DFT results

Compound, Symmetry, System, Functional, Remark, Result, experimental value
In4BAs5, Imm2, -, SevenNet-l3i5 (machine-learned potential), -, mean atomic volume 26 Å³/atom, -
Dy3O4Br, Cmcm, -, r²SCAN, 4f levels left out, energy above the hull (EAH) 0.0 meV atom⁻¹; density 7.62 g/cc, -
two-layer PdI2O6, -, -, r2SCAN+rVV10, this method failed a lab check: normal stiffness, out-of-plane interlayer stiffness 147.0 GPa/nm, -
Ba3Sc2O7, I4/mmm, -, r²SCAN, -, bulk modulus B_0 107 GPa, -
AgMgGaSe3, Cm, "fluorine incorporated on the selenium sublattice (F_Se), site 2a at 0.5 0 0.72, in the growth that favours it most", r2SCAN+rVV10 with HSE06 band edges, -, energy of formation for net charge +1 with the electron chemical potential at the VBM 1.16 eV; energy of formation for net charge -1 with the electron chemical potential at the VBM 3.00 eV, -
Ti6C3N2(1 1 0), C2/m, 8.7 Å film, GGA-PBEsol, -, N(E) within ~0.2 eV of E_F 0.537 states/eV per atom, -
AlSn2Ge2, I-4, -, r2SCAN+rVV10, -, magnetic moment per atom 0.0 μB per atom, -
Y12Co6Ag, Im-3, -, r²SCAN, -, slope of ln(magnetic moment) vs. ln(volume) 3.69; bulk modulus B 48.3 GPa, -
CuPt2F12, P-1, at 300 K, r2SCAN+rVV10, -, median mean free path of heat carriers 20 nm; κ-weighted median phonon speed 1.8 km/s; median relaxation time of heat-carrying phonons 9.6 ps, -
β-Y2Si2O7, -, temperature: 300, r²SCAN, -, lattice thermal conductivity along [001] at 300 K obtained by solving the BTE with r2SCAN force constants 8.38 W/m·K; r2SCAN lattice thermal conductivity to linear CTE ratio κ_L/α at 300 K 4.95 MW/m, "thermal conductivity 6.5 W/(m K) (polycrystal, 295 K, TDTR on single grains)"
Re (0001) on top of Nb2C (01−11), -, -, r2SCAN+rVV10, -, "work of separation 4.61 J/m²; effective work of adhesion min(W_sep, 2γ_metal) 4.61 J/m²; θ_c 64.0 degrees; interlayer distance at the interface 2.02 Å", -
ordered In0.5Al0.5Sb, P-4m2, "chromium incorporated on the indium sublattice (Cr_In), in the growth that favours it most", r2SCAN+rVV10 with HSE06 band edges, -, energy of formation for net charge +1 with the electron chemical potential at the VBM 1.52 eV; energy of formation for net charge 0 with the electron chemical potential at the VBM 1.37 eV; energy of formation for net charge -1 with the electron chemical potential at the VBM 1.90 eV; energy of formation for net charge -2 with the electron chemical potential at the VBM 3.07 eV, -
FePdBr5, C2/c, -, r2SCAN+U+rVV10, -, mean atomic volume 31 Å³/atom, -
K2Ba3Nb2Re2O13(0 1 0), Cmcm, -, r²SCAN, -, surface energy 0.5 J/m², -
orthorhombic antiperovskite Sr3SiO, -, "vacant oxygen site (Va_O), in the growth that favours it most", r2SCAN+rVV10 with HSE06 band edges, further charges may be stable, energy of formation for net charge +1 with the electron chemical potential at the VBM 0.45 eV; energy of formation for net charge 0 with the electron chemical potential at the VBM 0.92 eV, -
perovskite CaMnO3, Pnma, -, r2SCAN+U, -, calculated hydrostatic deformation potential of the lowest direct gap (dE/d ln V) -4.25 eV; slope of ln(magnetic moment) vs. ln(volume) 0.54; bulk modulus B 194 GPa, "bulk modulus 171 GPa (orthorhombic perovskite, powder, angle-dispersive XRD under pressure)"